{"formula": "Tl2HgUI6", "sg": "P1", "xc": "r2SCAN+U", "E_VBM − E_VBM(opposite spin) [eV]": 0.09, "E_CBM(opposite spin) − E_CBM [eV]": 1.11}
{"formula": "trigonal La2O3(01-11) on a Sc2S3(001) substrate", "xc": "r2SCAN+rVV10 with HSE06 band edges", "barrier height for holes going from La2O3 to Sc2S3 [eV]": -1.12, "barrier height for electrons going from Sc2S3 to La2O3 [eV]": 2.22}
{"formula": "IrBiS", "sg": "Pca21", "case": "(100) surface, 6.1 Å film", "xc": "rVV10", "CBM depth below vacuum [eV]": 4.48}
{"formula": "La4AgGa12", "sg": "Im-3m", "xc": "DFT-r2SCAN", "unscreened free-electron (Drude) plasma energy [eV]": 4.02, "lowest bulk plasmon energy [eV]": 13.28, "Q_LSP (−ε′/ε″) at 633 nm": 0.28, "percentage of solar radiation absorbed by an opaque slab [%]": 31, "visible transmittance T_vis at a film thickness of 10 nm [%]": 15, "mean imaginary part of the interband dielectric function from 800 to 2500 nm": 58}
{"formula": "Ba2MgNbO6", "sg": "Fm-3m", "xc": "DFT-r2SCAN", "root-mean-square band velocity at E_F [10⁵ m/s]": 1.99, "ω_p (E ∥ a) [eV]": 1.83, "ħω_p,b [eV]": 1.83, "plasma frequency along the c axis [eV]": 1.83}
{"formula": "Na2IrF6", "sg": "P-31m", "case": "at 5 GPa", "xc": "DFT-HSE06", "volume per atom [Å3/atom]": 12.4}
{"formula": "Ta3NbV", "sg": "C2/m", "case": "(100) surface plane, 19.8 Å film", "xc": "DFT-PBEsol", "surface energy per unit area [J/m²]": 2.84}
{"formula": "YbY2Se4", "sg": "Pnma", "xc": "r2SCAN+rVV10", "calculated energy gap including spin-orbit interaction [eV]": 0.00}
{"formula": "C2H4Li2N2O6S", "sg": "P2_1/c", "xc": "r2SCAN+rVV10", "C 2p electron count per atom (filled states)": 2.0, "band center ε_2p − E_VBM of occupied C states [eV]": -6.14, "O 2p electron count per atom (filled states)": 4.9, "band center ε_2p − E_VBM of occupied O states [eV]": -3.38, "N 2p electron count per atom (filled states)": 4.0, "band center ε_2p − E_VBM of occupied N states [eV]": -3.37}
{"formula": "TbCl2F", "sg": "C2/c", "xc": "DFT-r2SCAN", "hole effective mass at 3 degrees from the crystallographic c direction [mₑ]": 0.81, "hole effective mass along the b axis [mₑ]": 9.6, "hole eff. mass (3° from bc-plane normal) [mₑ]": 13}
{"formula": "BaGeSe2", "sg": "Pmc2_1", "xc": "r2SCAN+rVV10 and r2SCAN", "Raman shift of the strongest line [cm-1]": 97, "percentage of the total Raman spectral area in the strongest line": 65, "scattering efficiency of the strongest Raman line [×10⁻⁹ per cm per sr]": 18000, "Raman scattering efficiency dS/dΩ summed over all modes [×10⁻⁹ per cm per sr]": 29000, "mean ε_∞": 8.36}
{"formula": "Ca3CuIn3Sn2", "sg": "P-62m", "xc": "DFT-r2SCAN", "shear modulus [GPa]": 32.5, "E-modulus [GPa]": 80.1, "Poisson's ratio": 0.23, "calculated density [g/cm^3]": 5.58, "incompressibility K [GPa]": 50.0, "universal anisotropy index A^U": 0.13}
{"formula": "K4Sm3NpS8", "sg": "R-3m", "xc": "r2SCAN+rVV10", "total magnetic moment without the 4f contribution [μB per formula unit]": 4, "magnetization excluding 4f moments [T]": 0.11}
{"formula": "Ruddlesden-Popper SrGd2Al2O7", "xc": "r2SCAN shifted to the HSE06 gap", "static refractive index n(0)": 1.94, "high-frequency dielectric constant": 3.75, "n(589 nm)": 1.96, "static electronic birefringence": 0.026, "refractive-index anisotropy at 589 nm": 0.026, "Abbe no.": 52}
{"formula": "C3H4N6O4", "sg": "Pna2_1", "xc": "r2SCAN+rVV10", "conduction-band density-of-states effective mass [mₑ]": 12, "N_C (300 K) [per cm³]": 1.1e+21, "splitting between the lowest and second-lowest conduction bands [eV]": 0.00, "hole effective mass [mₑ]": 4.7, "hole DOS effective mass [mₑ]": 4.2, "effective valence band density of states (300 K) [per cm³]": 2.2e+20}
{"formula": "YbAu2In4", "sg": "P21/m", "xc": "r2SCAN+rVV10", "volume per atom [Å3/atom]": 22.4, "experimental value": "volume = 22.67 Å³/atom (293 K, diffraction)"}
{"formula": "V2Se9(110) on a Hg2GeSe4(001) substrate", "xc": "r2SCAN+rVV10 with HSE06 band edges", "barrier height for holes going from V2Se9 to Hg2GeSe4 [eV]": -0.15, "barrier height for electrons going from Hg2GeSe4 to V2Se9 [eV]": 0.26}
{"formula": "CsPdCr2O8", "sg": "P-3", "xc": "DFT-HSE06", "highest Pd on-site moment magnitude within atom-centered spheres [μB]": 0.55}
{"formula": "BiPS4", "sg": "Ibca", "case": "Fe_{Bi} defect, site 8e at 0 0.25 0.11, in the growth that favours it most", "xc": "r2SCAN+rVV10 with HSE06 band edges", "remark": "further charges may be stable", "defect formation energy at mid-gap [eV]": 1.08}
{"formula": "TlBa2LaO5", "sg": "Cmc2_1", "xc": "r2SCAN shifted to the HSE06 gap", "static refractive index n(0)": 2.10, "high-frequency dielectric constant": 4.42, "n(589 nm)": 2.22, "static electronic birefringence": 0.026, "refractive-index anisotropy at 589 nm": 0.038, "direct optical absorption onset E_onset at 1 μm⁻¹ [eV]": 2.55}
{"formula": "Ca2Pd2Ga", "sg": "Fdd2", "xc": "DFT-HSE06", "calculated energy band gap [eV]": 0.00}
{"formula": "Sr2MgSb2", "sg": "Cmc2_1", "xc": "r2SCAN+rVV10 and r2SCAN", "maximum longitudinal piezoelectric stress coefficient [C m⁻²]": 0.56, "longitudinal d_max [pC/N]": 26.1, "maximum shear piezoelectric coefficient d [pC/N]": 34.6, "absolute hydrostatic piezoelectric constant d_h [pC/N]": 8.2, "largest longitudinal open-circuit electric field per unit uniaxial stress [mV m/N]": 177, "largest squared thickness coupling factor [%]": 6.1}
{"formula": "SrAgScSe3", "sg": "P2_1/m", "case": "at 300 K", "xc": "DFT-r2SCAN", "cubic anharmonicity of the forces at classical thermal amplitudes as a percentage of the harmonic term": 21, "four-phonon percentage of the total scattering rate of heat-carrying phonons": 13, "coherences' conductivity κ_C as a percentage of total lattice thermal conductivity": 17}
{"formula": "open-framework Si (Si24)", "sg": "Cmcm", "case": "Ag_{Si} defect (site 1 of 3), 4.17% Ag", "xc": "DFT-r2SCAN", "lattice parameter along the a axis [angstrom]": 3.818, "lattice parameter b [angstrom]": 10.67, "cell length c [angstrom]": 12.85, "average nearest-neighbor distance at the 4-coordinate dopant site [angstrom]": 2.488, "relative change in volume per atom [%]": 0.726}
{"formula": "AlVMoO7", "sg": "Pnma", "case": "at 300 K", "xc": "DFT-r2SCAN", "median MFP of heat-carrying phonons [nm]": 7.6, "median velocity of the phonons responsible for heat conduction [km s⁻¹]": 3.0, "median lifetime of heat-carrying phonons [ps]": 2.3}
{"formula": "Sr2La4Mg2RuO12", "sg": "P4/nmm", "xc": "DFT-r2SCAN", "on-site magnetic moment m_Ru [μB]": 1.09}
{"formula": "YNiSi", "sg": "Pnma", "case": "at 300 K", "xc": "DFT-r2SCAN", "frequency at which the normalised accumulated lattice thermal conductivity reaches 50% [cm-1]": 66, "frequency at which the normalised accumulated lattice thermal conductivity reaches 90% [cm-1]": 125}
{"formula": "CaThH4", "sg": "P4/mmm", "xc": "DFT-r2SCAN", "Th 6d electron count per atom (filled states)": 3.1, "centre of gravity of the occupied Th 6d states with respect to the Fermi energy [eV]": -2.96, "Th 5f electron count per atom (filled states)": 0.4, "centre of gravity of the occupied Th 5f states with respect to the Fermi energy [eV]": -3.03, "H 1s electron count per atom (filled states)": 1.2, "centre of gravity of the occupied H 1s states with respect to the Fermi energy [eV]": -4.72}
{"formula": "FeMoTe2", "sg": "P3m1", "xc": "r2SCAN+rVV10 shifted to the HSE06 gap", "static refractive index n(0)": 4.69, "high-frequency dielectric constant": 22.0, "n(589 nm)": 3.82, "static electronic birefringence": 0.996, "refractive-index anisotropy at 589 nm": 0.485, "direct optical absorption onset E_onset at 1 μm⁻¹ [eV]": 0.68}
{"formula": "BaIn2Te4", "sg": "Cccm", "xc": "r2SCAN+rVV10", "calculated density [g/cm^3]": 5.49, "energy above the lowest-energy combination of other phases [meV atom⁻¹]": -55, "cohesion energy [eV per atom]": 3.44}
{"formula": "La3ScIn4", "sg": "P4/mmm", "xc": "DFT-r2SCAN", "reflectance (λ = 450 nm) [%]": 57, "reflectance (λ = 550 nm) [%]": 59, "reflectance (λ = 633 nm) [%]": 57, "reflectance (λ = 650 nm) [%]": 57}
{"formula": "Y15HfO24", "sg": "C2", "xc": "DFT-r2SCAN", "total DOS at the Fermi energy calculated with SOC [per eV per atom]": 0.11, "cohesive energy E_c including the spin-orbit interaction [eV per atom]": 7.21}